Compound	Space group	Case	Functional	Volume [Å³/atom]	experiment
FOV	Pnma	-	r2SCAN+U	10	-
BrIrSe	Pmmn	at 2 GPa	r2SCAN+D3(BJ)	22	-
hafnium zirconium ruthenium antimonide HfZrRu2Sb2	P-4m2	-	HSE06	21	-
MgZnSe2	R3m	-	PBEsol	24	-
strontium platinum germanide SrPtGe3	I4mm	-	r2SCAN	21	-
Ba4Zn2In	R-3m	-	r2SCAN	41	-
intermetallic SrCd6Zn4	P-6m2	-	r2SCAN	21	-
intermetallic Au4Ga3Sn3	P3m1	-	r2SCAN	22	-
C12H12S4	P21/c	at 2 GPa	SevenNet-0+D3(BJ) (machine-learned potential)	9	C12H12S4 (P21/c) at ambient pressure: volume 10.66 Å³/atom (296 K, diffraction)
intermetallic La5Ag4Cd	P4/mmm	-1% biaxial strain in the (001) plane	PBEsol	27	-
cerium iridium silicide CeIrSi	P213	-	r2SCAN	21	volume 20.75 Å³/atom (diffraction)
CaGeRhSi2	I4mm	-	r2SCAN	18	-
gallium niobium oxide Ga2Nb5O10	Amm2	-	r2SCAN	16	-
LaZnSbO	P4/nmm	-	r2SCAN	22	-
dysprosium tantalum oxide DyTaO4	C2/c	-	HSE06	12	DyTaO4 (P2/c): volume 12.36 Å³/atom (diffraction)
lithium barium copper phosphide Li2BaCu2P2	R-3m	-	r2SCAN	17	-